[r²SCAN] Hf2Co7 (Fmmm): volume = 12.8 Å³ per atom
[PET-OMat-S (machine-learned potential)] ordered In0.5Al0.5As0.75P0.25 (Pmm2): volume = 25.6 Å³ per atom
[r2SCAN+rVV10] Na2Li7Mg3Au6In3Sn3 (P3m1): volume = 18.2 Å³ per atom
[SevenNet-l3i5 (machine-learned potential)] In3Al2NSb4 (Imm2): volume = 28.9 Å³ per atom
[r²SCAN] ordered ZnGe0.5Si0.5N2 (I-4), (001) plane strained biaxially by -1%: volume = 10.7 Å³ per atom
[HSE06] MgCd2Te3 (Cc): volume = 34.8 Å³ per atom
[r²SCAN] Nb5C4N (R-3m): volume = 11.2 Å³ per atom
[r2SCAN+SOC] Ta8Si (I4/mmm): volume = 17.5 Å³ per atom
[r2SCAN+rVV10] Tl2Se3 (R-3m): volume = 25.8 Å³ per atom
[r²SCAN] Al2(P2O6)(O2) (P-1): volume = 14.2 Å³ per atom; vs experimental value: Al2(P2O6)(O2) (P3221): volume 12.88 Å³/atom (298 K, diffraction)
[r²SCAN] Nb2NiPd (P4/mmm): volume = 15.1 Å³ per atom
[r²SCAN] Ti4CoN2 (Cmcm): volume = 11.7 Å³ per atom